First-principles data

r²SCAN predicts that GdYB4C4 (I422) has a maximum local magnetic moment of 6.96 Bohr magnetons, a μ_0M_s of 0.80 T, a magnitude of the spin polarization at the Fermi level of 6 % and an energy change from FM to the most stable non-FM ordering of 1 meV per magnetic atom.
GGA-PBEsol gives CaMg2Bi2 (P-3m1, No. 164) (pressurized to 4 GPa) a relative volume variation of -8.399 %.
GGA-PBE predicts that Pd (+2.4% strain applied along the [001] axis) has a cell volume per atom of 15.4 Å3/atom. As measured, unstrained Pd (Fm-3m) has a volume of 14.71 Å³/atom (diffraction).
r2SCAN+rVV10 predicts that AgAlCl4 (I-4, No. 82) has a theoretical density of 2.88 g/cc, an E_compound − E_competing phases of 11 meV/atom and a cohesive energy of 3.48 eV atom⁻¹.
r2SCAN+U gives K6Ni5Mn6O21(O2) (P1, No. 1) a calculated E_g^dir of 0.69 eV.
LDA predicts that HfWMoC2 (R3m, No. 160) (lattice parameters set to TiWMoC2 values) has a mean density of states in a window of roughly ±0.2 eV centred on E_F of 0.633 states/eV per atom.
GGA-PBEsol predicts that Sc3InN4 (R-3m) has an a of 3.207 Å, a unit-cell edge length c of 31.10 Å, a theoretical density of 5.499 g/cc and an avg. NN distance r_NN of 2.246 Å.
r2SCAN0 gives half-Heusler ScPdSb a calculated energy gap of 1.17 eV. In the lab, it shows a band gap of 0.23 eV.
r²SCAN predicts that Hg3RhSe2F5 (Cm) has a cell volume per atom of 20.7 Å3/atom.
r²SCAN gives Tl5O2 (R3m, No. 160) an α_sol (flat surface) of 58 %, a −ε′/ε″ (633 nm) of 0.00, a reflectance R at λ = 633 nm of 33 % and a visible light transmission (VLT) at 10 nm film thickness of 45 %.
GGA-PBEsol gives Ta2NiSi2 (Immm, No. 71) (compare: mixture) a GGA-PBEsol atomic volume of 13.83 Å3/atom and an energy of formation ΔE_f (GGA-PBEsol) of -0.727 eV atom⁻¹.
GGA-PBEsol predicts that Nb2AlC MAX phase (P63/mmc, No. 194) (under biaxial strain of -1.5% in the (10-10) plane) has an e-ph coupling constant of 0.333 and an electron MFP at room temperature of 9.676 nm.